Task: estimate the DFT (r2SCAN) result for LaPuH5 (Cc).
Answer: DOS effective mass md* of the conduction band 2.6 m₀, effective density of states in the conduction band at 300 K 1e+20 per cm³, ΔE to next CB (same spin) 0.01 eV, mh* 4.5 m₀, DOS effective mass m*_DOS (holes) 8.2 m₀ and effective density of states for holes at T = 300 K 5.9e+20 per cm³

Task: estimate the HSE06 with spin–orbit coupling result for mobile electrons in silver scandium molybdenum oxide (AgScMo₂O₈) (P3̄m1).
Answer: maximum power factor per unit relaxation time (PF/τ) at 300 K 23 ×10¹⁰ W/(m K² s), maximum power factor per unit relaxation time (PF/τ) at 600 K 42 ×10¹⁰ W/(m K² s) and maximum power factor per unit relaxation time (PF/τ) at 900 K 47 ×10¹⁰ W/(m K² s)

Q: What does r2SCAN+rVV10 give for the Ta₂Se/single-layer SnSe contact?
A: The unrelaxed work of separation W_sep is 0.369 J/m^2, the interface distance d is 3.24 angstrom, the contact work function is 3.77 eV and the vacuum level shift on adding the 2D layer is 0.121 eV.

Q: What does r2SCAN+U give for potassium plutonium bromide (K₄Pu₂Br₉) (P3̄c1)?
A: The n(K 3p) per atom summed over filled states is 6.0, the potassium 3p band centre (filled states only, valence band top at zero) is -14.91 eV, the n(Pu 6d) per atom summed over filled states is 1.6, the n(Pu 5f) per atom summed over filled states is 5.6, the plutonium 5f band centre (filled states only, valence band top at zero) is -1.24 eV and the n(Br 4p) per atom summed over filled states is 5.5.

Task: estimate the DFT (r2SCAN) result for rubidium lithium hafnium sulfide (RbLiHfS₃) (Cmcm).
Answer: G-modulus 28.0 GPa, Young modulus 67.7 GPa, Poisson's ratio 0.21, density ρ 4.45 g/cm3, bulk modulus 35.2 GPa and universal elastic anisotropy index 1.4

Task: estimate the r2SCAN+U result for barium bismuth cobalt oxide (Ba₂BiCoO₅) (Ama2).
Answer: maximum local moment m_max 2.72 μB, saturation magnetization 0.00 T and E(lowest non-FM order) − E(FM) -9 meV per magnetic atom

Q: What does vdW-DF-cx give for K₃HSe₂O₈ (tripotassium hydrogen diselenate) (C2/m)?
A: The volume is 15.4 Å³ per atom.
Measurements on K3HSe2O8 (C2/c) find a volume of 15.53 Å³/atom (diffraction).

Q: What does DFT (r2SCAN) give for ordered Hf₀.₇₅Ti₀.₂₅ (P6₃/mmc) (wavelength: 633, thickness: 10)?
A: The b* (yellowness/blueness) is 2, the CIELAB chroma C*ab is 4, the solar absorptance of a flat surface is 42 %, the daylight transmittance at a film thickness of 10 nm is 17 %, the hyperbolic bandwidth is 0.00 eV and the polarization-dependent reflectance difference (633 nm) is 12 points.

Q: What does DFT-PBEsol give for In2Ge (Fm-3m)?
A: The volume is 25.6 Å³ per atom.

Task: estimate the DFT (r2SCAN) result for the (101̄) surface of CuWO₃F₂ (P2₁/m) (top layer 2 F, then W).
Answer: occupied surface-state energy relative to the VBM 0.15 eV, depth of empty surface states below the conduction band minimum 0.63 eV and average surface stress (fxx + fyy)/2 (positive in tension) 0.8 N/m

Q: What does PET-OMAD-S (machine-learned potential) give for CaRh₂GeP (I4mm)?
A: The lowest q = 0 optical phonon frequency ν_opt (minus sign if imaginary) is 139.6 cm-1.

Task: estimate the DFT-PBEsol result for Sc₃SeP₂ (Immm).
Answer: N(E) within ~0.2 eV of EF 0.286 states/eV per atom, G_VRH 68.16 GPa, VRH Young's modulus 166.7 GPa, Poisson's ratio (Voigt–Reuss–Hill average) 0.223, vL (polycrystal) 6.821 km/s and transverse wave speed cT in a polycrystalline solid 4.074 km/s